Calculated properties

crystal & space group & method & remark & enthalpy of formation [eV per atom] & lab value \\
\hline
IrPtNiAl$_3$ & #99 & r2SCAN meta-GGA & - & -0.90 & - \\
NiCuAl$_2$ & #123 & DFT (PBEsol) & - & -0.46 & - \\
LaRuSi & #129 & optB86b-vdW & - & -0.77 & - \\
ordered GeSe$_{0.5}$S$_{0.5}$ & #186 & r2SCAN+rVV10 & - & -0.25 & - \\
clinoenstatite (MgSiO3) & P21/c & r2SCAN meta-GGA & - & -3.07 & formation enthalpy -1550 kJ/mol (298 K, Kubaschewski's thermochemical tables) \\
KHSe & #160 & r2SCAN+rVV10 & - & -0.82 & KHSe (R-3m): formation enthalpy -35.9 kcal/mol (298 K) \\
Cs$_2$LuInCl$_6$ & #225 & r2SCAN meta-GGA & - & -2.18 & - \\
Sn2Si3C2Ge3 & R3m & SevenNet-l3i5 (machine-learned potential) & doubtful: it relaxed to a cell whose proportions differ from the given one's by over 8% & 0.39 & - \\
RhCuH$_3$ & #156 & r2SCAN meta-GGA & - & 0.08 & - \\
Rh$_2$ZnAl & #225 & r2SCAN meta-GGA & - & -0.86 & - \\
ZrPtP & #187 & DFT (PBEsol) & - & -1.18 & - \\
half-Heusler TaIrGe & - & r2SCAN meta-GGA & - & -0.70 & - \\